Calculated properties

monoclinic AgAuBaS2 (C2/m), V(Au)^0 defect, 30-atom supercell, referenced to the pure elements
functional: PET-MAD-S 1.6 (machine-learned potential)
E_form: 0.61 eV

monoclinic Na2PbPd (C2/m)
functional: DFT (r2SCAN)
unscreened plasma frequency: 2.96 eV
Fermi velocity vF (rms): 4.44 ×10⁵ m/s
figure of merit ρ0λ: 27.5 ×10⁻¹⁶ Ω m²
minimum unscreened plasma frequency: 2.41 eV
maximum Drude plasma frequency: 3.51 eV
resistivity scaling figure of merit ρλ for the best axis: 22.0 ×10⁻¹⁶ Ω m²

Ca8IrBi2 (C2/m)
functional: DFT (r2SCAN)
per-atom electron population of the occupied Ir(5d) states: 8.8
DOS-weighted average of E − EF over occupied Ir 5d states: -1.97 eV
per-atom electron population of the occupied Bi(6s) states: 1.9
DOS-weighted average of E − EF over occupied Bi 6s states: -11.20 eV
per-atom electron population of the occupied Bi(6p) states: 4.9
DOS-weighted average of E − EF over occupied Bi 6p states: -2.75 eV

hexagonal C2NbW (P63/mmc)
functional: DFT (r2SCAN)
formation energy from the elements: -0.23 eV atom⁻¹

Mg4TaPd15 (P4/mmm)
functional: DFT (r2SCAN)
interband imaginary permittivity ε″ at 0.5 eV: 114
interband imaginary permittivity ε″ at 0.75 eV: 73
interband imaginary permittivity ε″ at 1 eV: 30
interband imaginary permittivity ε″ at 1.25 eV: 22
interband imaginary permittivity ε″ at 1.5 eV: 23
interband imaginary permittivity ε″ at 2 eV: 25

rhombohedral CrCl3 (R-3)
functional: r2SCAN+SOC
Cr orbital moment for magnetization along the a axis: -0.017 Bohr magnetons

NiFe(BO3)2 (R-3)
functional: r2SCAN+U
nickel electric field gradient (Vzz): -0.25 ×10²¹ V/m²
Ni quadrupolar asymmetry parameter ηQ: 0.00
modulus of the nickel nuclear quadrupole coupling e²Qq/h: 0.994 MHz
Ni NQR frequency ν_NQR (highest line): 0.497 MHz
iron electric field gradient (Vzz): -2.34 ×10²¹ V/m²
Fe quadrupolar asymmetry parameter ηQ: 0.00

orthorhombic Ca4N2S (Cmcm)
functional: DFT (r2SCAN)
high-frequency dielectric constant ε∞: 5.62
lattice contribution to the permittivity ε_latt: 13.9
refractive index: 2.37
n_max − n_min: 0.044
below-gap reflectance: 0.165
electronic polarizability: 19.2 Å³ per formula unit

rhombohedral CaF3In (R3m)
functional: DFT (r2SCAN)
magnetic moment per atom: 0.00 μB/atom

Sr3Ti2ZrO9 (P-3m1), -2.4% biaxial strain in the (0001) plane
functional: DFT (r2SCAN)
unit cell dimension a: 5.496 angstrom
unit-cell parameter c: 7.050 angstrom
theoretical density: 5.347 g/cm3
⟨dNN⟩: 2.101 angstrom
minimum first-shell coordination distance d_min of Ti: 1.920 angstrom
distance from Ti to its farthest first-shell neighbor: 1.954 angstrom

rhombohedral Cu2LaZn (R3m)
functional: DFT (r2SCAN)
reflectance at 450 nm: 52 %
reflectance at 550 nm: 59 %
reflectance at 633 nm: 67 %
reflectance at 650 nm: 68 %

orthorhombic Al2La5Se2 (Cmce)
functional: r2SCAN+rVV10
5d-projected local density of states at the Fermi level per eV per lanthanum atom: 1.27
4f-projected local density of states at the Fermi level per eV per lanthanum atom: 0.10
3p-projected local density of states at the Fermi level per eV per aluminum atom: 0.42
4p-projected local density of states at the Fermi level per eV per selenium atom: 0.061

cubic Ag3HfNaS4 (P-43m), Ag(S)^0 defect, 36-atom supercell, referenced to the pure elements
functional: PET-OMat-S (machine-learned potential)
E_form: 3.12 eV

orthorhombic O3Sr2Zn (Pnma), temp. 600 K
functional: DFT (r2SCAN)
median mean free path (MFP) of heat-conducting phonons: 11 nm
v_median of heat-carrying phonons: 2.7 km s⁻¹
median phonon lifetime (heat-carrying modes): 3.9 ps

orthorhombic Al2As2Ga2O9 (Pbam), Si(Ga) defect
functional: r2SCAN with HSE06 band edges
zero-phonon transition energy for hole capture by the q = 0 defect: 3.33 eV
relaxation energy for hole capture in charge state 0: 1.70 eV
mean energy of the phonons coupled to hole capture by a centre of charge 0: 47 meV
Huang–Rhys factor S (lower bound, hole capture, q = 0): 36.3
classical hole capture barrier (q = 0): 0.39 eV
peak photon energy emitted if hole capture by the 0 charge state is radiative: 1.63 eV

rhombohedral CTeZr2 (R3m)
functional: DFT (r2SCAN)
unscreened plasma frequency: 2.68 eV
Fermi velocity vF (rms): 5.25 ×10⁵ m/s
figure of merit ρ0λ: 36.6 ×10⁻¹⁶ Ω m²
minimum unscreened plasma frequency: 2.25 eV
maximum Drude plasma frequency: 2.87 eV
resistivity scaling figure of merit ρλ for the best axis: 31.8 ×10⁻¹⁶ Ω m²

monoclinic BiLa6SbSe6 (Cm)
functional: hybrid DFT (HSE06)
calculated direct band gap: 1.526 eV

monoclinic BaF8Li2Np (C2)
functional: DFT (r2SCAN)
μ_Np: 2.61 Bohr magnetons

triclinic C20H17N3O3 (P1)
functional: r2SCAN+rVV10
bulk modulus: 14 GPa

orthorhombic MgO2Zn (100) (Pna21), outermost layer MgO2Zn, subsurface MgO2Zn
functional: DFT (r2SCAN)
E_surf: 1.30 J m-2

tetragonal GaMgZn (I4mm)
functional: DFT (LDA)
remark: doubtful
Fermi velocity averaged over the Fermi surface: 11.53 10⁵ m/s

orthorhombic CuLi3N2Sr (Imma)
functional: hybrid DFT (HSE06)
calculated minimum vertical gap between the valence and conduction bands: 1.33 eV
calculated energy gap including spin-orbit interaction: 1.10 eV

cubic In3Tm (Pm-3m)
functional: DFT (r2SCAN)
volume: 23.9 A^3/atom
experiment: volume 23.72 Å³/atom (diffraction)

orthorhombic Bi2O6Te (Cmce), p-type carriers
functional: r2SCAN+SOC
Seebeck coefficient (1e+18 cm⁻³ doping, 600 K): 771 μV/K
Seebeck coefficient (1e+19 cm⁻³ doping, 600 K): 572 μV/K
Seebeck coefficient (1e+20 cm⁻³ doping, 600 K): 374 μV/K
Seebeck coefficient (1e+21 cm⁻³ doping, 600 K): 178 μV/K